Compound	Space group	System	Method	Remark	Result	measured
chalcopyrite AlCuSe$_2$	-	Cu$_{\mathrm{i}}$ migration, ion charge: 1, path: the easiest	HSE06 on a learned potential's paths	-	activation barrier for hopping 0.13 eV	-
InKBr$_3$	P-3	electrons	HSE06 + SOC	-	S (900 K, doping 1e+18 cm⁻³) -612 μV/K; S (900 K, doping 1e+19 cm⁻³) -414 μV/K; S (900 K, doping 1e+20 cm⁻³) -220 μV/K; S (900 K, doping 1e+21 cm⁻³) -38 μV/K	-
RbLiSnSe2	C2/m	-	r2SCAN+rVV10 shifted to the HSE06 gap	-	calculated absorption threshold measured from the band-gap energy 0.46 eV; direct absorption onset at α = 10 μm⁻¹ 2.70 eV; absorption coefficient at 589 nm from direct transitions 0.78 per μm; theoretical maximum power conversion efficiency of a 0.5 μm thick solar cell from direct absorption 16.0 %	-
Bi$_6$Ca$_4$O$_{13}$	Amm2	-	DFT (r2SCAN)	-	calculated band gap with SOC 2.15 eV	band gap 2.82 eV (powder, diffuse reflectance)
GePbC$_2$	P3m1	-	DFT-LDA	-	volume 15 Å³/atom	-
EuBF$_4$Cl	Pmn2$_1$	-	DFT (r2SCAN)	-	depth of the other spin channel's band edge below the valence band maximum 4.13 eV; opposite-spin CBM relative to the overall CBM 0.47 eV	-
HfPbO$_3$(0 1 0) surface	P2$_1$/m	10.3 Å film	TASK	-	VBM depth below vacuum 5.1 eV	-
GaInZnO$_4$	R3m	Sn replacing In	hybrid DFT (HSE06)	further charges may be stable	(+/0) charge transition level above the VBM 3.00 eV; (+/0) charge transition level below the CBM 0.03 eV	-
C$_4$N$_4$S$_3$	Pbcn	-	r2SCAN+rVV10	-	electron density-of-states effective mass 9.6 m_e; N$_C$ (300 K) 7.5e+20 cm^-3; gap to the next-higher conduction band 0.00 eV; hole mass 4.6 m_e; hole DOS effective mass 8.8 m_e; N$_v$ at 300 K 6.5e+20 cm^-3	-
Au$_2$Ba	P6/mmm	electrons	HSE06 + SOC	-	S (600 K, doping 1e+18 cm⁻³) -12 μV/K; S (600 K, doping 1e+19 cm⁻³) -12 μV/K; S (600 K, doping 1e+20 cm⁻³) -12 μV/K; S (600 K, doping 1e+21 cm⁻³) -11 μV/K	-
ordered Hf$_{0.5}$Zr$_{0.5}$Ag$_3$	Pmm2	-	DFT (r2SCAN)	-	volume 18 Å³/atom	-
amorphous W$_{0.6}$Si$_{0.4}$	-	-	DFT (r2SCAN)	a learned potential made the glass	harmonic lattice specific heat C$_V$ at 500 K 0.197 J/(g K); harmonic lattice specific heat C$_V$ at 600 K 0.199 J/(g K)	-
ZrSc$_2$S	R3m	-	DFT (r2SCAN)	-	imaginary part of the interband dielectric function at 0.5 eV 32; imaginary part of the interband dielectric function at 0.75 eV 46; imaginary part of the interband dielectric function at 1 eV 30; imaginary part of the interband dielectric function at 1.25 eV 14; imaginary part of the interband dielectric function at 1.5 eV 20; imaginary part of the interband dielectric function at 2 eV 16	-
AgCsTe$_2$	C2/m	-	hybrid DFT (HSE06)	-	calculated band gap 0.8 eV	-
Pd$_3$Pt	Cmmm	-	OFR2	-	volume 15 Å³/atom	-
GaPoBr	P2$_1$/c	-	r2SCAN+rVV10	-	volume 33 Å³/atom	-
PbTl$_2$CsBr$_5$	Immm	-	r2SCAN+rVV10 shifted to the HSE06 gap	-	a-axis refractive index at 589 nm 2.17; refractive index n along [010] at λ = 589 nm 2.13; refractive index along the c axis at 589 nm 2.25	-
InSr	Fdd2	-	HSE06 + SOC	-	S$_a$ (undoped, 300 K) -48 μV/K; S$_a$ (undoped, 600 K) -63 μV/K; S$_a$ (undoped, 900 K) -66 μV/K; thermoelectric power of the undoped crystal parallel to the b axis at 300 K -69 μV/K; thermoelectric power of the undoped crystal parallel to the b axis at 600 K -115 μV/K; thermoelectric power of the undoped crystal parallel to the b axis at 900 K -127 μV/K	-
MgO(100) on Au(100)	-	-	r2SCAN+rVV10	this method missed its lab check	film ε$_∞$,zz (z along the surface normal) 3.02	-
PbO$_2$	Pnma	-	DFT (r2SCAN)	-	Fermi-level DOS including spin-orbit effects 0.015 per eV per atom	-
Rb$_2$Sb$_4$O$_{11}$	C2/m	-	r2SCAN shifted to the HSE06 gap	-	direct absorption onset at α = 1 μm⁻¹ 4.40 eV; calculated absorption threshold measured from the band-gap energy 0.54 eV; direct absorption onset at α = 10 μm⁻¹ 5.10 eV; absorption coefficient at 589 nm from direct transitions 0.00 per μm; theoretical maximum power conversion efficiency of a 0.5 μm thick solar cell from direct absorption 0.0 %	-
ReLiNaF$_6$	P-31c	-	r2SCAN shifted to the HSE06 gap	-	direct absorption onset at α = 1 μm⁻¹ 7.87 eV; calculated absorption threshold measured from the band-gap energy 3.69 eV; direct absorption onset at α = 10 μm⁻¹ 7.92 eV; absorption coefficient at 589 nm from direct transitions 0.00 per μm; theoretical maximum power conversion efficiency of a 0.5 μm thick solar cell from direct absorption 0.0 %	-
TaW4Cr4	I4/mmm	-	DFT (PBEsol)	-	C$_{33}$ 489.1 GPa; C$_{44}$ 104.1 GPa; polycrystalline Poisson's ratio ν (Hill average) 0.314; polycrystalline longitudinal sound velocity 5.496 km s⁻¹; speed of sound (shear waves, polycrystal) 2.863 km s⁻¹; Debye temperature derived from elastic moduli 395.9 K	-
Ni$_3$PtO$_6$	R3	-	DFT (PBEsol)	-	maximum local spin moment 1.258 Bohr magnetons	-